First-principles data

InAl2As3 in Cc, As on Al's site, site 4a at 0.0 0.42 1 by r2SCAN+rVV10 with HSE06 band edges => zero-phonon energy for hole capture at a centre of charge 0 1.04 eV, reorganisation energy λ for hole capture by a centre of charge 0 0.14 eV, mean energy of the phonons coupled to hole capture by a centre of charge 0 28 meV, S (Huang–Rhys, lower bound) for h⁺ capture at q = 0 4.8, classical energy barrier for hole capture by multiphonon emission at charge 0 1.53 eV, emission peak energy for radiative hole capture in charge state 0 0.91 eV
Cl6 Mn1 Na1 Pu1 in P-31c, no. 163 by r2SCAN+U+rVV10 => m*<sub>DOS</sub> (electrons) 21 mₑ, CB effective density of states at room temperature 2.5e+21 per cm³, energy separation to the next conduction band of the same spin 0.09 eV, DOS effective mass m*<sub>DOS</sub> (holes) 25 mₑ, effective density of states at the valence band edge at room temperature 3.1e+21 per cm³, separation of the two highest valence bands in the VBM spin channel 0.06 eV
Nb1 O6 Ta1 V2 in R3, no. 146 by r2SCAN+U and HSE06 => maximum polar LO phonon wavenumber 677 1/cm
Nb1 Ru1 V1 in Cm, no. 8 by HSE => calculated E<sub>g</sub> 0.00 eV
orthorhombic YGe<sub>3</sub>(010) contact on tetragonal AlGaAs<sub>2</sub>(001) [zincblende (100)] by r2SCAN+rVV10 with HSE06 band edges (remark: this method failed a lab check: a barrier's change between two metals on one substrate) => electron Schottky barrier 0.951 eV, hole Schottky barrier 0.799 eV
SrMoO<sub>3</sub>(110) with a Cu(111) overlayer by r2SCAN+rVV10 => W<sub>sep</sub> 1.42 J/m2, W<sub>adh</sub> (upper limit 2 × metal surface energy) 1.42 J/m2, wetting angle 104 deg, film–substrate separation 1.71 angstrom
Cu1 Lu1 S3 Sr1 in Cmcm, no. 63, substitutional lanthanum on the strontium site, in the growth that favours it most by r2SCAN with HSE06 band edges => defect formation enthalpy with the Fermi energy at midgap 0.07 eV
Ca2Ag3USe6 in C2/m by r2SCAN+rVV10 => formation energy per atom -1.19 eV atom⁻¹
Ag1 Cl8 H2 Pb1 in P-1, no. 2 by r2SCAN+rVV10 => electron effective mass m* 17.00 mₑ
Ca1 O6 S2 in R3, no. 146 by r2SCAN+rVV10 shifted to the HSE06 gap => energy at which direct absorption first reaches 1 per micrometre 7.44 eV, calculated absorption onset relative to the band gap 0.27 eV, energy at which direct absorption first reaches 10 per micrometre 7.58 eV, α at 589 nm (direct transitions only) 0.00 per μm, maximum theoretical PV efficiency for a 0.5-micrometer-thick absorber (direct absorption only) 0.0 %
EuBr<sub>3</sub>·6H<sub>2</sub>O in P2/c, no. 13 by r2SCAN+rVV10 => distance to the convex hull 0.0 meV/atom, cohesive energy 3.61 eV atom⁻¹, theoretical density 3.09 g cm⁻³
I4/m Nb4N5(001) on P213 RuGe(100) by r2SCAN+rVV10 => minimum distance across the interface d<sub>min</sub> 2.01 angstrom, interface dipole potential -1.62 eV
Cd1 Cl3 K1 in Pnma, no. 62, p-type transport by HSE06 + spin-orbit coupling => maximum power factor divided by relaxation time at room temperature 18 ×10¹⁰ W/(m K² s), maximum power factor divided by relaxation time at 600 K 25 ×10¹⁰ W/(m K² s), maximum power factor divided by relaxation time at 900 K 27 ×10¹⁰ W/(m K² s)
Al3 As7 Ga4 in C2, no. 5, C2 order with 62% unlike pairs by HSE06@PBE => calculated E<sub>g</sub> 1.81 eV
LuYCu2O4 in R-3m by HSE => calculated E<sub>g</sub> 3.98 eV
matlockite-type SrClF, self-localized electron by r²SCAN (remark: no self-trapped carrier was found) => trapping energy 0.00 eV
F3 Ir1 in R-3c, no. 167, lithium at an interstitial site by r2SCAN with HSE06 band edges (remark: further charges may be stable) => zero-phonon energy for hole capture at a centre of charge 0 2.14 eV, reorganisation energy λ for hole capture by a centre of charge 0 0.51 eV, mean energy of the phonons coupled to hole capture by a centre of charge 0 43 meV, S (Huang–Rhys, lower bound) for h⁺ capture at q = 0 12.0, classical energy barrier for hole capture by multiphonon emission at charge 0 1.28 eV, emission peak energy for radiative hole capture in charge state 0 1.62 eV
Cs1 O3 V1 in Pbcm, no. 57 by r2SCAN+U => cell volume per atom 19.4 Å³/atom [experimental value: volume 19.11 Å³/atom (diffraction)]
Am1 O1 Sb1 Zn1 in P4/nmm, no. 129 by r²SCAN => Am 6d PDOS at E<sub>F</sub> (states/eV/Am atom) 0.092, Am 5f PDOS at E<sub>F</sub> (states/eV/Am atom) 1.57, Zn 3d PDOS at E<sub>F</sub> (states/eV/Zn atom) 0.012, Sb 5s PDOS at E<sub>F</sub> (states/eV/Sb atom) 0.011, Sb 5p PDOS at E<sub>F</sub> (states/eV/Sb atom) 0.45, O 2p PDOS at E<sub>F</sub> (states/eV/O atom) 0.17
LiAsF<sub>6</sub>·3H<sub>2</sub>O in P6<sub>3</sub>mc, no. 186 by r2SCAN+rVV10 => u<sub>rms</sub> of Li along c at 298 K 0.129 angstrom, rms vibrational amplitude of lithium in a direction perpendicular to c at 298 K 0.154 angstrom, u<sub>rms</sub> of H along c at 298 K 0.247 angstrom, rms vibrational amplitude of hydrogen in a direction perpendicular to c at 298 K 0.297 angstrom, u<sub>rms</sub> of As along c at 298 K 0.181 angstrom, rms vibrational amplitude of arsenic in a direction perpendicular to c at 298 K 0.113 angstrom
Nb2 O9 Sr4 in P6<sub>3</sub>/m, no. 176, substitutional lithium on the strontium site, site 4f at 1/3 2/3 0.14 by r2SCAN with HSE06 band edges (remark: further charges may be stable) => luminescence band width at room temperature for capture of an electron by the defect with charge 0 0.78 eV
Au14 Mn1 Sb1 in Amm2, no. 38 by r²SCAN => formation energy per atom -0.01 eV atom⁻¹
cubic Xe(111) with a trigonal CaMg<sub>2</sub>Bi<sub>2</sub>(0001) overlayer by r2SCAN+rVV10 => W<sub>sep</sub> 0.139 J/m2, minimum distance across the interface d<sub>min</sub> 3.60 angstrom, interface dipole potential 0.262 eV
Nb2Cr3Co in R-3m by WC => density of states N(E) averaged over approximately E<sub>F</sub> ± 0.2 eV 1.554 states/eV per atom